Simulation summary

Q: What does optB86b-vdW give for SrHfAu₂ (P4/mmm, No. 123)?
A: The volume per atom is 22.8 Å^3/atom.

Task: estimate the BEEF-vdW result for CuSn5 (Cmmm).
Answer: volume per atom 25.8 Å^3/atom

Task: estimate the SevenNet-l3i5+D3(BJ) (machine-learned potential) result for He (Pm-3n, No. 223).
Answer: volume per atom 29.3 Å^3/atom

Task: estimate the MACE-MPA-0 (machine-learned potential) result for BaLuMn₂O₆ (P4/mmm, No. 123).
Answer: volume per atom 11.8 Å^3/atom

Task: estimate the PET-MAD-S 1.6 (machine-learned potential) result for HgGeF₆ (R-3, No. 148).
Answer: volume per atom 13.4 Å^3/atom

Task: estimate the r2SCAN+U result for Mn₃TiTc₂O₉ (Cc, No. 9).
Answer: volume per atom 10.9 Å^3/atom

Task: estimate the DFT-r2SCAN result for Zr₃Fe₄Ge₄ (Immm, No. 71).
Answer: volume per atom 15.7 Å^3/atom

Q: What does r2SCAN+rVV10 give for SrGaAs (Pnma, No. 62)?
A: The volume per atom is 25.6 Å^3/atom.

Task: estimate the DFT-r2SCAN result for Y₅NiCu₄ (P4/mmm, No. 123).
Answer: volume per atom 20.4 Å^3/atom

Q: What does r2SCAN+rVV10 give for Er₂Te₅O₁₃ (P-1, No. 2)?
A: The volume per atom is 14.8 Å^3/atom.
Measurements on Er2Te5O13 (P-1) find a volume of 15.19 Å³/atom (diffraction).

Task: estimate the DFT-PBEsol result for NaHSe (Cc).
Answer: volume per atom 24.4 Å^3/atom

Task: estimate the DFT-PBEsol result for LaSn₆Ru₃IrTe₆ (R-3, No. 148).
Answer: volume per atom 24.0 Å^3/atom

Q: What does HISS give for Pd5Zn (C2/m)?
A: The volume per atom is 14.7 Å^3/atom.

Q: What does HISS+SOC give for NbW₇ (P4/mmm, No. 123) (12 GPa)?
A: The volume per atom is 15.4 Å^3/atom.

Q: What does r2SCAN+rVV10 give for Ca₆AsP₂Cl₃ (C2/m, No. 12)?
A: The volume per atom is 25.4 Å^3/atom.

Q: What does DFT-r2SCAN give for Ti₃Te (Pm-3m, No. 221)?
A: The volume per atom is 17.7 Å^3/atom.

Task: estimate the r2SCAN+SOC result for Sc₆Si₂TeSe₃ (C2, No. 5).
Answer: volume per atom 21.4 Å^3/atom

Task: estimate the DFT-r2SCAN result for Pd₂BiTe (P-6m2, No. 187) (-1.2% axial strain in the [1-100] direction).
Answer: volume per atom 22.2 Å^3/atom

Q: What does r2SCAN+rVV10 give for C₉H₈Cl₃NO₂ (P-1, No. 2)?
A: The volume per atom is 11.1 Å^3/atom.
In the lab, it shows a volume of 11.89 Å³/atom (298 K, diffraction).

Q: What does DFT-r2SCAN give for Li2HfS3 (C2/m)?
A: The volume per atom is 17.8 Å^3/atom.

Q: What does r2SCAN+rVV10 give for LiAlTe₂ (I-42d, No. 122)?
A: The volume per atom is 29.7 Å^3/atom.

Task: estimate the DFT-r2SCAN result for CdGaAlS₄ (I-4, No. 82).
Answer: volume per atom 22.8 Å^3/atom

Task: estimate the SevenNet-0 (machine-learned potential) result for scheelite-type BaWO₄ (I4₁/a, No. 88) (biaxially strained by -1% in the (100) plane).
Answer: volume per atom 17.5 Å^3/atom

Task: estimate the DFT-r2SCAN result for Na (Im-3m) (no spin).
Answer: volume per atom 37.7 Å^3/atom
In experiments on Na (Im-3m), the volume is 39.49 Å³/atom (293 K, diffraction).